DFT results

Crystal, Symmetry, Method, Remark, Formation energy from the elements [eV atom⁻¹], measured
Cd2Mg4Se3Te3, P3m1, MS-B86bl, -, -0.89, -
Mg8Au2In, Imm2, DFT-r2SCAN, -, -0.30, -
Ti2NbGa, Fm-3m, rMS-RPBEl, -, -0.28, -
CuBO2, I-42d, r2SCAN+U, -, -1.75, -
C22H28Br2N4O2PdS2, P-1, r2SCAN+rVV10, -, -0.18, -
Ta3Cu2Al4, C2/m, PET-OMAD-S (machine-learned potential), -, -0.16, -
TaOF2, P4/mmm, r2SCAN+rVV10, doubtful: it includes the strain energy of another functional's geometry, -2.98, -
RbAgC2, P4/mmm, DFT-r2SCAN, -, 0.26, -
GdRu2, P63/mmc, PBE0, -, -0.28, "formation enthalpy = -65.1 kJ/mol, or -0.2249 eV/atom (powder, direct synthesis calorimetry)"
Ta5Ge3, I4/mcm, optB88-vdW, -, -0.32, -
Cd10SSeTe8, C2/m, PET-OMat-S (machine-learned potential), -, -0.31, -
Pr2Ti3O8I2, Pbcn, DFT-r2SCAN, -, -3.08, -
TaZr2, Cmmm, DFT-HSE06, doubtful: it includes the strain energy of another functional's geometry, 0.26, -
cotunnite-type CaH2, Pnma, "PET-OMATPES (a learned potential that was trained on r2SCAN), at its own relaxed structure and not DFT's", -, -0.66, formation enthalpy = -189 kJ/mol (298.15 K)
Cs2Sb, Pnma, rev-vdW-DF2, -, -0.49, -
In2Ga2PAsSb2, Amm2, DFT-PBEsol, -, -0.13, -
Cd4OSe3, Pmn21, DFT-HSE06, -, -0.80, -
eta-AuSn4, Ccce, DFT-HSE06, -, 0.00, "AuSn4 (η, Aea2): formation enthalpy = -38.7 kJ/mol (273 K)"
BaLu2As2, I4/mmm, DFT-PBEsol, -, -0.97, -
TiPd, Pnma, DFT-r2SCAN, -, -0.52, -
barium hexafluorostannate, Fm-3m, DFT-r2SCAN, -, -3.31, -
lithium perchlorate, Pnma, r2SCAN+D3, -, -0.69, "formation enthalpy = -382.2 kJ/mol, or -0.6602 eV/atom (298 K)"
NaGaNpO5, C2/c, DFT-r2SCAN, -, -2.54, -
RuNbO4, C2/m, DFT-r2SCAN, -, -2.05, -
caesium perbromate, I41/amd, DFT-r2SCAN, -, -0.44, -
Ba2Ag2Bi2Se5S, Pm, DFT-HSE06, -, -0.99, -
LaNiSi2, Cmcm, DFT-r2SCAN, -, -0.82, -
Bi6ZrO12, R-3, DFT-r2SCAN, -, -1.53, -
NaBS2, R-3c, r2SCAN+rVV10, -, -0.91, -
Ti9C7Bi2, P-3m1, DFT-r2SCAN, -, -0.80, -
TaWV2GeSi, Pm, DFT-PBEsol, -, -0.37, -
RbVOF3, Pbam, r2SCAN+U, -, -3.00, -